Simulation summary

[LDA+SOC] ordered Mg0.5Cd0.5Se (P3m1, #156): CBM effective mass = 0.12 m_0
[RPBE] LiIrGa2, (110) film, about 8 Å thick, with Ag for the outermost Li: work function = 4.40 eV
[DFT-PBE] titanium nickel antimonide (Ti4Ni5Sb5) (I-4, #82): density = 7.05 g/cc, energy above the lowest-energy combination of other phases = -101 meV atom⁻¹, cohesion energy = 4.73 eV per atom, total DOS at the Fermi energy = 0.42 per eV per atom
[DFT-PBE] fluorite-type PtSn2 (Fm-3m, #225): density of states within about 0.2 eV of the Fermi energy = 0.362 states/eV per atom, average vF = 8.881 10⁵ m/s
[LAK] ordered Sc0.5In0.5N (P4/nmm, #129): calculated smallest direct gap = 1.231 eV
[DFT (r2SCAN)] BaGaH4F (R3, #146): density = 4.00 g/cc, energy above the lowest-energy combination of other phases = 46 meV atom⁻¹, cohesion energy = 3.21 eV per atom
[PBE+D3(BJ)] AgAlCl4 (silver tetrachloroaluminate) (C2/m, #12), nanosheet, 1 layer: cleavage energy = 0.21 J/m²
[r²SCAN+rVV10] rubidium thallium selenide (RbTlSe2) (I4/mcm, #140): density = 6.10 g/cc, energy above the lowest-energy combination of other phases = -49 meV atom⁻¹, cohesion energy = 2.96 eV per atom
[vdW-DF-cx] BiBrF2 (Pmmn, #59): density = 6.10 g/cc
[hybrid DFT (HSE06)] HGaO2 (Pnma, #62), on the lattice of HScO2: calculated VBM–CBM gap = 3.45 eV [measured: HGaO2 (α, orthorhombic, Pnma): optical gap 5.27 eV (direct allowed, sol-gel film on quartz annealed at 300 C, UV-VIS absorption)]
[DFT-PBEsol] calcium iridium silicide (CaIrSi3) (I4mm, #107): density of states within about 0.2 eV of the Fermi energy = 0.374 states/eV per atom, GH = 46.56 GPa, Hill Young's modulus EH = 123.7 GPa, elastic stiffness c11 = 157.7 GPa, elastic stiffness c12 = 87.84 GPa, elastic stiffness c13 = 97.42 GPa
[DFT (r2SCAN)] intermetallic Pt2ZrAl (Fm-3m, #225): net spin moment = 0.00 μB/atom
[DFT-PBE] α-LiAlO2 (R-3m), +0.8% biaxial strain in the (11-20) plane: CBM effective mass = 0.51 m_0
[optB86b-vdW] 2H-tin disulfide, -2% biaxial strain in the (0001) plane: atomic volume = 22.5 Å^3/atom
[DFT (r2SCAN)] SrMgSb2 (P4/nmm): net spin moment = 0.00 μB/atom
[WC] ilmenite-type zinc metastannate: calculated VBM–CBM gap = 1.40 eV [measured: optical gap 3.7 eV (at an unstated temperature, by optical absorption)]